DFT results

Ni₂MnIn (I4/mmm, #139) by r2SCAN -> site moments (Ni) 0.58 μB, site moments (Mn) 3.84 μB, site moments (In) -0.03 μB [lab value: Ni2MnIn (Fm-3m): ordered moment 0.34 μB (for Ni, 15 K, XMCD), ordered moment 3.7 μB (for Mn, 15 K, XMCD)]
Li₃NpAs₂ (P-3m1, #164) by r2SCAN -> site moments (Np) 3.74 μB, site moments (As) -0.06 μB
Na₂LiMnBr₆ (P1, #1) by r2SCAN+U+rVV10 -> site moments (Mn) 4.06 μB
MgFe₄Rh₅ (P4/mmm, #123) by r2SCAN -> site moments (Mg) -0.04 μB
Cs4CuP2 (R-3m) by r2SCAN+rVV10 -> site moments (Cu) 0.19 μB, site moments (P) 0.13 μB
Sc₂AgC (R-3m, #166) by r2SCAN -> site moments (Sc) 0.14 μB, site moments (Ag) 0.09 μB
Hf3Mn2Ir (P4/mmm) by r2SCAN -> site moments (Mn) 0.63 μB, site moments (Ir) -0.03 μB
Zr3VCo8 (R3m) by r2SCAN -> site moments (V) 1.76 μB